Experimentally, unstrained Mg2SiO4 (Pnma) has a volume of 10.34 Å³/atom (diffraction).
Q: What does r²SCAN+D3(BJ)-ATM give for Mg₂SiO₄ in #164 (+2% biaxial strain parallel to (0001))?
A: The volume is 11 Å³/atom.

Q: What does LDA (VWN) give for RuPdGa₂ in #123 (remark: doubtful)?
A: The mean Fermi velocity is 5.308 10⁵ m/s.

Q: What does r²SCAN give for Pd3Ag2AuO6 in P2/m (remark: without LO-TO splitting)?
A: The highest zone-center phonon frequency is 605 cm-1.

Task: estimate the r²SCAN result for LiSrB₉O₁₅ in #161.
Answer: mean electron effective mass 0.63 m_e